Computed values

Q: What does hybrid DFT (HSE06) give for GdPdAl (P-62m)?
A: The net spin moment is 2.46 Bohr magnetons per atom.

Task: estimate the DFT (r2SCAN) result for VCrB2 (P21/m).
Answer: net spin moment 0.00 Bohr magnetons per atom

Task: estimate the r²SCAN+U result for gamma-CoV$_{2}$O$_{6}$ (P-1).
Answer: net spin moment 0.33 Bohr magnetons per atom
In the lab, it shows a saturation moment per atom of 0.3222 μB (powder, in a saturating field, 2 K, magnetisation isotherm).

Task: estimate the r²SCAN+U result for Cs$_{2}$Ac$_{2}$PuO$_{6}$ (C2/m).
Answer: net spin moment 0.36 Bohr magnetons per atom

Task: estimate the DFT (PBEsol) result for MoTe$_{3}$O$_{9}$ (P31c).
Answer: net spin moment 0.00 Bohr magnetons per atom

Task: estimate the DFT (r2SCAN) result for Ba$_{4}$PtZn$_{3}$ (Pmm2).
Answer: net spin moment 0.00 Bohr magnetons per atom

Task: estimate the DFT (r2SCAN) result for PdGaTeO6 (C2/c).
Answer: net spin moment 0.11 Bohr magnetons per atom

Q: What does HSE06+D3 give for ZnInPS (R3m)?
A: The net spin moment is 0.00 Bohr magnetons per atom.

Task: estimate the DFT (r2SCAN) result for Lu$_{27}$In$_{7}$ZrN$_{35}$ (P3).
Answer: net spin moment 0.00 Bohr magnetons per atom

Q: What does hybrid DFT (HSE06) give for Rh$_{4}$Au$_{2}$Ni$_{5}$ (P-1) (in the Co$_{2}$Rh$_{4}$Ni$_{5}$ lattice) (remark: doubtful)?
A: The net spin moment is 0.81 Bohr magnetons per atom.

Q: What does DFT (r2SCAN) give for AgSO$_{4}$ (P-1)?
A: The net spin moment is 0.00 Bohr magnetons per atom.

Q: What does DFT (r2SCAN) give for YCuZr$_{2}$O$_{6}$ (R-3m)?
A: The net spin moment is 0.00 Bohr magnetons per atom.